{"compound": "double perovskite Ba2CaTeO6", "method": "a hybrid's calculation of manganese's light (HSE06 ΔSCF on r2SCAN+U's structure, scaled to measurement)", "Mn²⁺ emission energy [eV]": 2.352}
{"compound": "sanmartinite (ZnWO4)", "method": "a hybrid's calculation of manganese's light (HSE06 ΔSCF on r2SCAN+U's structure, scaled to measurement)", "Mn²⁺ emission energy [eV]": 1.732}
{"compound": "tetragonal ordered Mg0.75Zn0.25O", "space_group": "#139", "system": "ion: Mn2+, site: Mg", "method": "a hybrid's calculation of manganese's light (HSE06 ΔSCF on r2SCAN+U's structure, scaled to measurement)", "Mn²⁺ emission energy [eV]": 1.68}